Computed values

Within r²SCAN+SOC, CrNi6Ag (P4/mmm) is found to have a MAE per unit volume of 0.18 MJ/m³, a magnetic anisotropy field H_K of 1.5 T, a dimensionless magnetic hardness (κ) of 1.61, an upper limit of the energy product of 18 kJ/m³ and a spin magnetization μ₀M of 0.30 T.
YMg2Co9 (R-3m) was studied in r²SCAN+SOC, where its MAE per unit volume equals 2.34 MJ/m³, its magnetocrystalline anisotropy energy equals 0.26 meV per magnetic atom, its magnetic anisotropy field H_K equals 5.7 T, its dimensionless magnetic hardness (κ) equals 1.68, its upper limit of the energy product equals 208 kJ/m³ and its spin magnetization μ₀M equals 1.02 T.
HfMnCl6 (R-3) was studied in r²SCAN+SOC, where its MAE per unit volume equals -0.071 MJ/m³ and its magnetocrystalline anisotropy energy equals -0.084 meV per magnetic atom.
Within r²SCAN+SOC, MnCaSi2O6 (C2/c) is found to have a MAE per unit volume of 0.046 MJ/m³ and a magnetocrystalline anisotropy energy of 0.033 meV per magnetic atom.
Ca3Mn2O6 (I4/mmm) was studied in r²SCAN+SOC, where its MAE per unit volume equals 1.30 MJ/m³ and its magnetocrystalline anisotropy energy equals 0.54 meV per magnetic atom.
Within r²SCAN+SOC, IrNiCr2 (Pmm2) is found to have a MAE per unit volume of 9.31 MJ/m³ and a magnetocrystalline anisotropy energy of 1.5 meV per magnetic atom.
Within r²SCAN+SOC, CrCsF3 (I4/mcm) is found to have a MAE per unit volume of -0.40 MJ/m³ and a magnetocrystalline anisotropy energy of -0.21 meV per magnetic atom.
Rh2Ni5W (C2/m) was studied in r²SCAN+SOC, where its MAE per unit volume equals 0.72 MJ/m³ and its magnetocrystalline anisotropy energy equals 0.14 meV per magnetic atom.
Within r²SCAN+SOC, Fe2Pt6Au (C2/m) is found to have a MAE per unit volume of 3.05 MJ/m³, a magnetocrystalline anisotropy energy of 1.3 meV per magnetic atom, a magnetic anisotropy field H_K of 10 T, a dimensionless magnetic hardness (κ) of 2.65, an upper limit of the energy product of 109 kJ/m³ and a spin magnetization μ₀M of 0.74 T.
Within r²SCAN+SOC, C4H8Cl3MnN (Cmc21) is found to have a MAE per unit volume of 0.0062 MJ/m³ and a magnetocrystalline anisotropy energy of 0.0076 meV per magnetic atom.
CsCrS2O8 (P-3) was studied in r²SCAN+SOC, where its MAE per unit volume equals 0.0020 MJ/m³, its magnetocrystalline anisotropy energy equals 0.0022 meV per magnetic atom and its spin magnetization μ₀M equals 0.19 T. Experiment gives CsCrS2O8 (P-3) a saturation moment per atom of 0.25 μB (powder, 1.8 K, magnetisation against field).
Na2Cu2MnSe4 (C2/m) was studied in r²SCAN+SOC, where its MAE per unit volume equals 0.54 MJ/m³, its magnetocrystalline anisotropy energy equals 0.61 meV per magnetic atom, its magnetic anisotropy field H_K equals 5.7 T, its dimensionless magnetic hardness (κ) equals 3.47, its upper limit of the energy product equals 11 kJ/m³ and its spin magnetization μ₀M equals 0.24 T.
FeCuSn4 (I4/mcm) was studied in r²SCAN+SOC, where its MAE per unit volume equals 0.55 MJ/m³ and its magnetocrystalline anisotropy energy equals 0.42 meV per magnetic atom.
Hf2MoCo (Fm-3m) was studied in r²SCAN+SOC, where its MAE per unit volume equals 2.30 MJ/m³.
Within r²SCAN+SOC, Sn4Fe (P4/mmm) is found to have a MAE per unit volume of -0.90 MJ/m³ and a magnetocrystalline anisotropy energy of -0.68 meV per magnetic atom.
Al2Ir2CoMnV2 (P-4m2) was studied in r²SCAN+SOC, where its MAE per unit volume equals -2.63 MJ/m³ and its magnetocrystalline anisotropy energy equals -0.43 meV per magnetic atom.
Within r²SCAN+SOC, CuPt2Fe (Pmmm) is found to have a MAE per unit volume of 2.45 MJ/m³, a magnetocrystalline anisotropy energy of 0.84 meV per magnetic atom, a magnetic anisotropy field H_K of 7.2 T, a dimensionless magnetic hardness (κ) of 2.04, an upper limit of the energy product of 147 kJ/m³ and a spin magnetization μ₀M of 0.86 T.
Co6FeCr (P-6m2) was studied in r²SCAN+SOC, where its MAE per unit volume equals 0.33 MJ/m³, its magnetocrystalline anisotropy energy equals 0.023 meV per magnetic atom, its magnetic anisotropy field H_K equals 0.70 T, its dimensionless magnetic hardness (κ) equals 0.54, its upper limit of the energy product equals 280 kJ/m³ and its spin magnetization μ₀M equals 1.19 T.
Within r²SCAN+SOC, CrKSe2 (R-3m) is found to have a MAE per unit volume of -0.040 MJ/m³, a magnetocrystalline anisotropy energy of -0.023 meV per magnetic atom and a spin magnetization μ₀M of 0.37 T. In experiments on it, the saturation moment per atom is 0.6825 μB (in a saturating field, 2 K, vibrating-sample magnetometry).
GaMn3C (Pm-3m) was studied in r²SCAN+SOC, where its MAE per unit volume equals -1.37 MJ/m³ and its magnetocrystalline anisotropy energy equals -0.18 meV per magnetic atom.
Mn2Ti2C3 (C2/m) was studied in r²SCAN+SOC, where its MAE per unit volume equals 0.43 MJ/m³ and its magnetocrystalline anisotropy energy equals 0.099 meV per magnetic atom.